Ba2La2Se5 (space group Cmce) | r2SCAN+rVV10 (remark: without LO-TO splitting) | highest-frequency Γ mode without LO–TO splitting: 188 1/cm
Ti3W3Al2C4 (space group P3m1) | GGA-PBEsol (remark: without LO-TO splitting) | highest-frequency Γ mode without LO–TO splitting: 727 1/cm
Li2MgCdBiSb (space group Pmm2) | GGA-PBEsol (remark: without LO-TO splitting) | highest-frequency Γ mode without LO–TO splitting: 310 1/cm
CsBiNb2O7 (space group Pmc2_1) | r²SCAN (remark: without LO-TO splitting) | highest-frequency Γ mode without LO–TO splitting: 945 1/cm
melilite-type Ba2ZnGe2OS6 | r²SCAN (remark: without LO-TO splitting) | highest-frequency Γ mode without LO–TO splitting: 683 1/cm
Rb2Pb(SeO4)2 (space group R-3m) | r²SCAN (remark: has imaginary modes; without LO-TO splitting) | highest-frequency Γ mode without LO–TO splitting: 904 1/cm
Nb3Rh2Pt (space group P4/mmm) | HSE (remark: without LO-TO splitting) | highest-frequency Γ mode without LO–TO splitting: 227 1/cm
Fe2CoPtNi2 (space group P4mm), -1.6% biaxial strain in the (110) plane | GGA-PBEsol (remark: without LO-TO splitting) | highest-frequency Γ mode without LO–TO splitting: 295 1/cm
CoN (space group F-43m) | vdW-DF (remark: without LO-TO splitting) | highest-frequency Γ mode without LO–TO splitting: 563 1/cm
TiV2WN4 (space group P3m1) | PET-OMAD-S (machine-learned potential) (remark: without LO-TO splitting) | highest-frequency Γ mode without LO–TO splitting: 659 1/cm
FeCu2Ga3 (space group P4/mmm) | PET-OMat-S (machine-learned potential) (remark: without LO-TO splitting) | highest-frequency Γ mode without LO–TO splitting: 230 1/cm
ZrFeIrAl (space group F-43m) | r²SCAN (remark: without LO-TO splitting) | highest-frequency Γ mode without LO–TO splitting: 296 1/cm
SrAl2Te4 (space group P4/nbm) | r2SCAN+rVV10 (remark: without LO-TO splitting) | highest-frequency Γ mode without LO–TO splitting: 370 1/cm
B2 MnRh, +2.4% biaxial strain in the (110) plane | r²SCAN (remark: without LO-TO splitting) | highest-frequency Γ mode without LO–TO splitting: 235 1/cm
BaAu2 (space group P6/mmm) | MACE-MPA-0 (machine-learned potential) (remark: without LO-TO splitting) | highest-frequency Γ mode without LO–TO splitting: 100 1/cm
LaTaO4 (space group C2/c) | HSEsol (remark: without LO-TO splitting) | highest-frequency Γ mode without LO–TO splitting: 821 1/cm [measured: LaTaO4 (P21/c): highest zone-centre phonon 832 cm⁻¹ (polycrystal, 97.5% dense, infrared reflectivity fit)]
YNi2Si2 (space group I4/mmm) | GGA-PBEsol (remark: without LO-TO splitting) | highest-frequency Γ mode without LO–TO splitting: 402 1/cm
LiVTe2 (space group P6_3/mmc), +1% biaxial strain in the (0001) plane | PET-OMAD-S (machine-learned potential) (remark: without LO-TO splitting) | highest-frequency Γ mode without LO–TO splitting: 306 1/cm
cubic GaSb, at 2 GPa | PET-OMAD-S (machine-learned potential) (remark: without LO-TO splitting) | highest-frequency Γ mode without LO–TO splitting: 225 1/cm [measured: GaSb (zinc blende, F-43m) at ambient pressure: highest zone-centre phonon 225.6 cm⁻¹ (Raman scattering)]
Al4CO4 (space group Cmc2_1), +1% biaxial strain in the (001) plane | r²SCAN (remark: without LO-TO splitting) | highest-frequency Γ mode without LO–TO splitting: 907 1/cm
PdSe2 (space group P2_1/c) | r2SCAN+rVV10 (remark: without LO-TO splitting) | highest-frequency Γ mode without LO–TO splitting: 263 1/cm [measured: PdSe2 (orthorhombic puckered pentagonal layered, Pbca): highest zone-centre phonon 271.5 cm⁻¹ (300 K, Raman)]
In2Ti2O7 (space group C2/m) | r²SCAN (remark: without LO-TO splitting) | highest-frequency Γ mode without LO–TO splitting: 881 1/cm
Cs2CoSiO4 (space group Cmc2_1) | r2SCAN+U (remark: without LO-TO splitting) | highest-frequency Γ mode without LO–TO splitting: 967 1/cm
In3NbTe2 (space group I4/mmm), on the lattice of In3SbTe2 | GGA-PBEsol (remark: without LO-TO splitting) | highest-frequency Γ mode without LO–TO splitting: 167 1/cm